Simulation summary

HSE predicts that C8H16FeN4Na2O4S2 (P21/c) has a calculated Eg of 5.2 eV.
HSE predicts that trigonal ZrInS3 (P-31m) has a calculated Eg of 0.2 eV.
HSE predicts that monoclinic SrPtS2O8 (C2/m) has a calculated Eg of 3.8 eV.
vdW-DF2 predicts that cubic Ga4Mn (Im-3m) (at 8 GPa) has a calculated Eg of 0.0 eV. In experiments on Ga4Mn (Im-3m) at ambient pressure, the band gap is 0 eV (a metal, no gap).
HSE gives cubic NiCu3Se4 (P-43m) a calculated Eg of 0.0 eV.
HSE gives triclinic C16H28CuN4O14 (P-1) a calculated Eg of 4.4 eV.
HSE predicts that monoclinic Cu2Ac2O5 (C2/m) has a calculated Eg of 2.8 eV.
r²SCAN predicts that Ag2O (Ibam) has a calculated Eg of 0.3 eV. As measured, Ag2O (Pn-3m) has a band gap of 1.2 eV (300 K).
r2SCANh predicts that tetragonal MgBa2S2Br2 (I4/mmm) (-1% biaxial strain in the (100) plane) has a calculated Eg of 3.6 eV.
BLYP gives Cr2FeAl (Pmmm) a calculated Eg of 0.0 eV.
HSE gives trigonal Sc3C2 (P-3m1) (at 5 GPa) a calculated Eg of 0.0 eV.
HSE gives KNaCa2Cl6 (R3) a calculated Eg of 6.9 eV.
HSE gives RbBiSe2 (R-3m) a calculated Eg of 1.7 eV.
r2SCAN-L predicts that Sr2ScLaIr (P4/mmm) has a calculated Eg of 0.0 eV.
r2SCAN+U gives rhombohedral MnCu2PbCl6 (R-3) a calculated Eg of 2.5 eV.
r²SCAN predicts that tetragonal Ni6Ca2As5 (I4/mmm) has a calculated Eg of 0.0 eV.